crystal & symmetry & system & functional & remark & result & experiment \\
\hline
GaBNP & P3m1 & +3.6% biaxial strain in the (0001) plane & PBEsol & doubtful: the gap is so narrow that the bands may be inverted & hole effective mass m_h* harmonically averaged over directions 0.369 m_0 & - \\
Li₃PS₂Se₂ & Fmm2 & - & PBEsol & - & hole effective mass m_h* harmonically averaged over directions 1.520 m_0 & - \\
AlBPSb & P3m1 & - & LDA & - & hole effective mass m_h* harmonically averaged over directions 0.278 m_0 & - \\
InGa₂Al₂As₅ & Imm2 & - & PBE & - & hole effective mass m_h* harmonically averaged over directions 0.340 m_0 & - \\
anti-Ruddlesden-Popper Ca₄P₂O & - & +2.25% biaxial strain in the (110) plane, other dimensions held & GLLB-SC & - & hole effective mass m_h* harmonically averaged over directions 0.528 m_0 & - \\
VTaO₄ & Cmc2₁ & - & PBE & doubtful & hole effective mass m_h* harmonically averaged over directions 6.195 m_0 & - \\
Ti₂Pt₂GeSi & P4̄m2 & - & PBEsol & - & hole effective mass m_h* harmonically averaged over directions 0.698 m_0; modulus of rigidity (Hill average) 69.18 GPa; Hill-averaged Young's modulus 183.3 GPa; single-crystal elastic constant C11 280.5 GPa; single-crystal elastic constant C12 98.88 GPa & - \\
antifluorite Rb₂Se & Fm3̄m & - & GLLB-SC & doubtful & hole effective mass m_h* harmonically averaged over directions 3.066 m_0 & - \\
Li₈S₃O & Pm3̄m & +2.25% biaxial strain in the (001) plane, other dimensions held & PBE & - & hole effective mass m_h* harmonically averaged over directions 0.800 m_0; elastic strain energy 4.858 meV atom⁻¹; mean in-plane stress σ_∥ (positive = tensile) 2.444 GPa & - \\
Pb₂ZrTiO₆ & Pmm2 & +1.12% shear strain between [100] and [001] & LDA & doubtful & hole effective mass m_h* harmonically averaged over directions 0.483 m_0 & - \\
AlN & - & +3% uniaxial strain along [11-20] & PBE & - & hole effective mass m_h* harmonically averaged over directions 0.647 m_0; elastic strain energy 8.903 meV atom⁻¹; stress along the uniaxial loading direction (positive for tension) 8.891 GPa & - \\
CdGa2Se4 & I-4 & on the lattice of CdGa2S4 & LDA & - & hole effective mass m_h* harmonically averaged over directions 0.211 m_0 & - \\
CaMg₂Bi₂ & P3̄m1 & - & LDA & - & hole effective mass m_h* harmonically averaged over directions 0.119 m_0 & hole mass = 0.46 m_e (single crystal, density-of-states mass from room-temperature Seebeck and Hall data) \\
NaCl-type NaBr & - & at 6 GPa & r²SCAN & - & hole effective mass m_h* harmonically averaged over directions 0.841 m_0 & - \\
Ba₂SrZr₃O₉ & Pmm2 & - & r²SCAN & doubtful & hole effective mass m_h* harmonically averaged over directions 1.378 m_0 & - \\
Ca₃Ga₃Sn₂GeH₃ & R3 & - & PBEsol & - & hole effective mass m_h* harmonically averaged over directions 0.087 m_0; modulus of rigidity (Hill average) 35.89 GPa; Hill-averaged Young's modulus 86.86 GPa; ω_max(Γ) of the simulation cell 1238 cm^-1; mixing energy relative to CaGaGeH and CaGaSnH in the P3m1 structure 4.931 meV atom⁻¹; Poisson's ratio (Voigt–Reuss–Hill average) 0.210 & - \\
Pb2HfSnO6 & Pmm2 & - & PBEsol & - & hole effective mass m_h* harmonically averaged over directions 0.626 m_0 & - \\
SrH4O3 & Pmc21 & +1.6% biaxial strain in the (100) plane, other dimensions held & PBE+D3(BJ) & doubtful & hole effective mass m_h* harmonically averaged over directions 3.572 m_0 & - \\
WMoTe2Se2 & Pm & - & optB88-vdW & - & hole effective mass m_h* harmonically averaged over directions 1.394 m_0 & - \\
Ba₂SrTi₃O₉ & Amm2 & +0.8% biaxial strain in the (001) plane & PBEsol & doubtful & hole effective mass m_h* harmonically averaged over directions 1.219 m_0 & - \\
ScAgSe₂ & P3̄m1 & +1.5% biaxial strain in the (0001) plane, other dimensions held & AM05 & - & hole effective mass m_h* harmonically averaged over directions 0.251 m_0; elastic strain energy 4.650 meV atom⁻¹; mean in-plane stress σ_∥ (positive = tensile) 2.264 GPa & - \\
YSc₂In₂N₅ & R3̄m & +0.8% biaxial strain in the (0001) plane & PBE & - & hole effective mass m_h* harmonically averaged over directions 0.422 m_0 & - \\
PbNbAsO₆ & P312 & - & PBE & - & hole effective mass m_h* harmonically averaged over directions 0.629 m_0; modulus of rigidity (Hill average) 39.20 GPa; Hill-averaged Young's modulus 103.9 GPa; single-crystal elastic constant C11 213.1 GPa; single-crystal elastic constant C12 119.9 GPa & - \\
ZnHgSSe & P3m1 & at 0.5 GPa & GLLB-SC & - & hole effective mass m_h* harmonically averaged over directions 0.214 m_0 & - \\